DFT results

Within GGA-PBE, spinel HgCr₂Se₄ is found to have a site-resolved spin magnetic moment of Cr of 2.85 μ_B. In the lab, it shows an ordered moment of 3 μB (for Cr, 2 K, saturation magnetization per Cr ion).